Simulation summary

Q: What does DFT-r2SCAN give for Fe6NbGe6 [#191]?
A: The density is 8.11 g/cm³, the energy above competing phases is 11 meV/atom, the cohesive energy is 4.55 eV/atom and the states at Fermi level is 0.49 per eV per atom.

Task: estimate the r2SCAN+U and HSE06 result for V2Lu2O7 [#1].
Answer: largest longitudinal e 1.05 C/m², largest longitudinal d 9.7 pC/N, largest shear d 19.3 pC/N, size of hydrostatic d 1.2 pC/N, largest longitudinal g 25.2 mV m/N and largest thickness coupling k2 1.3 %

Q: What does r2SCAN+rVV10 give for Sr(111) on GeO2(0001) (quartz structure) (remark: this method failed its lab check)?
A: The work of separation is 3.18 J/m², the work of adhesion (at most twice the metal's surface energy) is 0.86 J/m² and the contact angle is 0 degrees.

Q: What does DFT-r2SCAN give for a (001)-oriented CaLiSi2 surface [#62] (Si-terminated, with Li beneath)?
A: The work function is 3.6 eV.

Task: estimate the DFT-PBEsol result for Ga2MgSe3Te [#1] (-0.75% [010] uniaxial strain).
Answer: lowest optical phonon at the zone centre (negative if imaginary) 65.87 cm⁻¹, mean electronic relative permittivity 7.519 and long-wavelength refractive index (mean over directions) 2.742

Task: estimate the DFT-r2SCAN result for W3Nb [#123].
Answer: colour CIELAB (L*) 79, colour CIELAB (a*) 2, colour CIELAB (b*) 2 and colour CIELAB (C*) 3

Task: estimate the DFT-r2SCAN result for Pt2GeSi [P21/m].
Answer: elastic constant (C11) 261 GPa, elastic constant (C12) 136 GPa, elastic constant (C13) 119 GPa, elastic constant (C22) 240 GPa, elastic constant (C23) 133 GPa and elastic constant (C33) 249 GPa

Task: estimate the DFT-PBEsol result for InSnRbF6 [#1] (remark: without LO-TO splitting).
Answer: highest zone-center phonon 488 cm-1

Q: What does DFT-r2SCAN give for PdNi7Ge4 [P-3m1]?
A: The density is 9.351 g/cm³, the mean distance to the nearest neighbour is 2.388 Å, the lattice constant a is 3.998 Å, the lattice constant c is 10.36 Å and the mean distance from the Pd site to its 14 nearest neighbours is 2.718 Å.

Task: estimate the r2SCAN with HSE06 band edges result for V_Se in BeHgSe2 [#122].
Answer: transition level above valence band (+2/0) 0.72 eV, transition level below conduction band (+2/0) 1.13 eV, transition level above valence band (0/-2) 1.78 eV and transition level below conduction band (0/-2) 0.08 eV

Q: What does r2SCAN+rVV10 give for RaTe2 [#140]?
A: The hole mass (in the ab plane) is 0.34 m_e and the hole mass (along c) is 2.5 m_e.

Q: What does r2SCAN with spin–orbit coupling give for conduction-band electrons in BaB4O7 [#62]?
A: The highest power factor over relaxation time (300 K) is 9.9 ×10¹⁰ W/(m K² s) and the highest power factor over relaxation time (600 K) is 18 ×10¹⁰ W/(m K² s).

Q: What does SevenNet-l3i5+D3(BJ) (machine-learned potential) give for O2BrF [#9] (1 GPa)?
A: The volume is 15 Å³/atom.

Task: estimate the DFT-r2SCAN result for RuZnBa2O6 [#225].
Answer: nearest neighbours (Ru–O) 1.93 Å, nearest neighbours (Zn–O) 2.11 Å and nearest neighbours (Ba–O) 2.85 Å

Task: estimate the DFT-r2SCAN result for the 119Sn Mössbauer spectrum of MgAu3Sn [Pmmn].
Answer: isomer shift against CaSnO3 or SnO2 (Sn) 2.43 mm/s, quadrupole splitting (Sn) 0.51 mm/s, field gradient Vzz (Sn) -6.07 ×10²¹ V/m² and field gradient's asymmetry (Sn) 0.28

Q: What does DFT-PBEsol give for Ba2BN2F [R-3m]?
A: The density is 4.54 g/cm³ and the energy above competing phases is 78 meV/atom.

In experiments on unstrained Bi2Se2Te (alloy, R-3m), the band gap is 0.25 eV (ARPES at 10-80 K).
Task: estimate the HSEsol result for skippenite (Bi2Se2Te) [#166] (+3.6% [0001] uniaxial strain).
Answer: calculated smallest direct gap 1.486 eV and median energy of the optical transitions 2.921 eV

Q: What does r2SCAN+SOC give for a (001)-oriented RhLaGe surface [#12] (20.7 Å slab) (remark: doubtful: it includes the strain energy of another functional's geometry)?
A: The surface energy is 0.9 J/m2.

Q: What does r2SCAN+rVV10 give for Ra3NCl3 [#12]?
A: The field gradient Vzz (N) is 1.51 ×10²¹ V/m², the field gradient's asymmetry (N) is 0.22, the quadrupole coupling size (N) is 0.748 MHz and the highest NQR line (N) is 0.601 MHz.

Task: estimate the r2SCAN+rVV10 result for Fm-3m Ag(100) on R-3m AgScO2(01-12).
Answer: shortest distance across 2.37 Å and interface dipole 0.319 eV

Task: estimate the DFT-r2SCAN result for As_Sb⁰ (site 3 of 4) in Ga8AsSb7 [#38] (32-atom simulation cell).
Answer: mean outward shift of the defect site's first shell of neighbours -0.131 Å and largest shift of a host atom 0.147 Å

Q: What does DFT-r2SCAN give for In8RhCa2 [#123]?
A: The electrons per atom (filled shells, Rh 4d) is 8.5, the band centre from the Fermi level (filled shells, Rh 4d) is -2.40 eV, the electrons per atom (filled shells, In 5s) is 1.2, the band centre from the Fermi level (filled shells, In 5s) is -5.39 eV, the electrons per atom (filled shells, In 5p) is 2.1 and the band centre from the Fermi level (filled shells, In 5p) is -2.94 eV.

Task: estimate the r2SCAN+rVV10 result for the (010) surface of Mg2Nb2O7 [C2/m] (4.4 Å film).
Answer: surface electron affinity 2.6 eV

Q: What does r2SCAN+U give for SnCoMgO4 [#74]?
A: The field gradient Vzz (Mg) is 0.31 ×10²¹ V/m², the field gradient's asymmetry (Mg) is 0.41, the quadrupole coupling size (Mg) is 1.50 MHz, the highest NQR line (Mg) is 0.438 MHz, the field gradient Vzz (Co) is -10.5 ×10²¹ V/m² and the field gradient's asymmetry (Co) is 0.77.